DFT results

PET-OMAD-S (machine-learned potential) run on Al2GaP2As (I-4m2) finished: bulk modulus = 76 GPa
r²SCAN run on BaPt2As2 (I4/mmm) finished: magnetic moment = 0.00 μB/atom
r²SCAN+rVV10 run on InSb5 (Immm) finished: density = 7.01 g/cm³, cohesive energy = 2.76 eV/atom, states at Fermi level = 0.432 per eV per atom
HSE run on CsLuS2 (P6_3/mmc) finished: volume = 28.0 Å³/atom
vdW-DF3-opt2 run on brucite MDH (P-3m1) finished: volume = 8.0 Å³/atom [observed: volume 8.20 Å³/atom (diffraction)]
r²SCAN+rVV10 run on CsCr3As3 (P2_1/m), without spin polarization finished: density = 5.29 g/cm³, cohesive energy = 3.22 eV/atom, states at Fermi level = 0.28 per eV per atom
r²SCAN run on Na2NiRuAs2 (P-4m2) (remark: the magnetic order is undecided) finished: largest atomic moment = 0.34 μB, magnetisation = 0.08 T, size of the spin polarisation at Fermi level = 35 %, lead of parallel spins over the best other order = 1.6 meV per magnetic atom
r²SCAN run on FePdF6 (P2/c) finished: magnetic moment = 0.00 μB/atom
r²SCAN+rVV10 run on Pt2In3Ga (P42/mcm) finished: share of sunlight that a flat surface absorbs = 24 %, mean absorption of a small sphere in water from 400 to 700 nm = 27.5 μm² per μm³
HSE run on anatase-type tin(IV) oxide (001) (I4_1/amd), 15.6 Å thick (remark: doubtful: the step to a band edge, which was taken from another method's bands, may not hold here) finished: calculated band gap = 1.22 eV [observed: bulk SnO2 (rutile, P42/mnm): band gap 3.5 eV]
GGA-PBE run on theta-TaN (P-6m2), +2.25% uniaxial strain along [1-100], other dimensions held finished: density of states within about 0.2 eV of the Fermi level = 0.031 states/eV per atom, energy relative to the unstrained cell = 10.53 meV/atom, uniaxial stress, positive in tension = 13.45 GPa
r²SCAN run on CaYbNi2H4 (P4/mmm) (remark: the magnetic order is undecided) finished: largest atomic moment = 0.11 μB, magnetisation = 0.00 T, size of the spin polarisation at Fermi level = 0.0 %, lead of parallel spins over the best other order = 0.0 meV per magnetic atom
r²SCAN run on Cr2ReO6 (P4_2/mnm) finished: formation energy = -2.13 eV/atom
LDA run on Janus SnSSe (P3m1), sheet, 1 layer finished: cleavage energy = 0.20 J/m2
GGA-PBE run on Li3InH (Pm-3m) finished: formation energy = -0.25 eV/atom
r²SCAN+rVV10 fit to orders, Monte Carlo run on Eu(PF6)Cl (R3m), transition: Curie finished: Curie temperature by the fit to orders = 6 K
GGA-PBEsol run on CaCu2Si (P6_3/mmc), wavelength: 555, thickness: 10 finished: least plasma energy over polarisations = 3.72 eV, ratio of the second-greatest to the greatest of the three principal plasma energies = 1, reflectance at 555 nm = 49 %, plasmonic quality −ε1/ε2 at 555 nm = 0.27, lightness L* = 76, redness a* = 5
GGA-PBEsol run on Au3In (I4/mmm) finished: density of states within about 0.2 eV of the Fermi level = 0.304 states/eV per atom, mean Fermi velocity = 10.71 10⁵ m/s
r²SCAN run on Nb5AuBeSi (Fmmm) finished: density = 8.95 g/cm³, cohesive energy = 5.82 eV/atom, states at Fermi level = 0.76 per eV per atom
HSE run on Ge2Te3I4 (C2/m) finished: calculated least direct gap = 1.40 eV
GGA-PBEsol run on SnSb (tin antimonide) (I4mm) finished: resistivity times mean free path, ρλ (in the basal plane) = 9.557 10⁻¹⁶ Ω m², resistivity times mean free path, ρλ (along c) = 57.44 10⁻¹⁶ Ω m²
HSE run on MgZnO2 (I-42d) finished: formation energy = -2.11 eV/atom
r²SCAN run on Sr2CdUO6 (P21/c) finished: volume = 15.0 Å³/atom
r²SCAN run on SrMgMn2O4 (I-42m) finished: formation energy = -2.36 eV/atom